DFT results

Calculations on hcp Cd (P63/mmc) with DFT (PBEsol) (remark: without LO-TO splitting) yield a highest Γ-point phonon frequency of 97 cm⁻¹.

Calculations on hexagonal palladium monotelluride (at p = 3 GPa) with rev-vdW-DF2 (remark: without LO-TO splitting) yield a highest Γ-point phonon frequency of 178 cm⁻¹.

Calculations on palladium ditelluride (PdTe₂) (P3̄m1, #164) (at p = 2 GPa) with DFT (PBEsol) (remark: without LO-TO splitting) yield a highest Γ-point phonon frequency of 190 cm⁻¹.

Calculations on B₂AsSb (P4̄m2, #115) with DFT (PBEsol) (remark: without LO-TO splitting) yield a highest Γ-point phonon frequency of 674 cm⁻¹.

With r²SCAN+rVV10, we obtain for Ga₂SnSiS₆ (P1, #1) (remark: without LO-TO splitting) a highest Γ-point phonon frequency of 556 cm⁻¹.

With DFT (PBEsol), we obtain for CsRbCl2 (P-3m1) (+2% biaxial strain in the (0001) plane) (remark: without LO-TO splitting) a highest Γ-point phonon frequency of 138 cm⁻¹.

Calculations on strontiofluorite (strontium fluoride) (under biaxial strain of -1.6% in the (001) plane) with DFT (PBEsol) (remark: without LO-TO splitting) yield a highest Γ-point phonon frequency of 300 cm⁻¹. Measurements on unstrained SrF2 (fluorite, Fm-3m) find a highest zone-centre phonon of 383 cm⁻¹ (300 K).

With r²SCAN+rVV10, we obtain for Tl₃SbTe₃ (P1, #1) (remark: without LO-TO splitting) a highest Γ-point phonon frequency of 169 cm⁻¹.

Calculations on Na₃TeF (P6₃/mmc, #194) with r2SCAN meta-GGA (remark: without LO-TO splitting) yield a highest Γ-point phonon frequency of 360 cm⁻¹.

With MACE-MPA-0 (machine-learned potential), we obtain for NbMoN2 (P63/mmc) (remark: without LO-TO splitting) a highest Γ-point phonon frequency of 587 cm⁻¹.

Calculations on CsCl-type cesium bromide (Pm3̄m, #221) with DFT (PBEsol) (remark: without LO-TO splitting) yield a highest Γ-point phonon frequency of 69 cm⁻¹. Experiment gives it a highest zone-centre phonon of 76.39 cm⁻¹ (measured phonon dispersion).

With PET-OMAD-S (machine-learned potential), we obtain for indium antimonide-I (remark: without LO-TO splitting) a highest Γ-point phonon frequency of 175 cm⁻¹. In experiments on it, the highest zone-centre phonon is 179.6 cm⁻¹ (zincblende, 300 K, polarized micro-Raman).

With DFT (PBEsol), we obtain for Ga3P2As (I-4m2) (remark: without LO-TO splitting) a highest Γ-point phonon frequency of 362 cm⁻¹.

Calculations on AlB2-type ScB2 (P6/mmm) (at 1.5 GPa) with DFT (PBE) (remark: without LO-TO splitting) yield a highest Γ-point phonon frequency of 758 cm⁻¹.

Calculations on TaIrRh₂ (P4/mmm, #123) with PET-OMAD-S (machine-learned potential) (remark: without LO-TO splitting) yield a highest Γ-point phonon frequency of 218 cm⁻¹.

With DFT (PBE), we obtain for α-zirconium (P6₃/mmc, #194) (at p = 4.5 GPa) (remark: without LO-TO splitting) a highest Γ-point phonon frequency of 172 cm⁻¹.